Si2CN4 (Aea2, No. 41) by HSE06+BSE -> binding energy of the lowest zero-momentum exciton 1.514 eV, index of refraction at 589 nm (excitons included) 1.900
MgHfN2 (P3m1), -1.5% biaxial strain in the (11-20) plane, other dimensions held by HSE06+BSE -> binding energy of the lowest zero-momentum exciton 0.454 eV, spectral position of the lowest-energy bright exciton 3.920 eV, index of refraction at 589 nm (excitons included) 2.731
C2N2 (dicyanogen) (Pbca, No. 61), (001) in-plane biaxial strain of +2%, no out-of-plane cell relaxation by G0W0+BSE -> binding energy of the lowest zero-momentum exciton 4.158 eV, spectral position of the lowest-energy bright exciton 6.500 eV, index of refraction at 589 nm (excitons included) 1.506; vs measured: C2N2 (Pbca): refractive index 1.462 (film, at 670 nm, 100 K, two-laser interferometry)
LiBF4 (Cmcm) by HSE06+BSE -> binding energy of the lowest zero-momentum exciton 2.355 eV, spectral position of the lowest-energy bright exciton 8.818 eV, index of refraction at 589 nm (excitons included) 1.361
Sr3Sc2O6 (I4/mmm, No. 139) by HSE06+BSE -> binding energy of the lowest zero-momentum exciton 0.722 eV, index of refraction at 589 nm (excitons included) 1.979
BaZrAsPO8 (Cm, No. 8) by HSE06+BSE -> binding energy of the lowest zero-momentum exciton 1.207 eV, spectral position of the lowest-energy bright exciton 4.773 eV, index of refraction at 589 nm (excitons included) 1.841
NaLiSc2Te4 (I-4, No. 82) by HSE06+BSE -> binding energy of the lowest zero-momentum exciton 0.687 eV, spectral position of the lowest-energy bright exciton 2.283 eV
C6H16O4P2 (P-1) by HSE06+BSE -> binding energy of the lowest zero-momentum exciton 1.070 eV, spectral position of the lowest-energy bright exciton 4.280 eV, index of refraction at 589 nm (excitons included) 1.820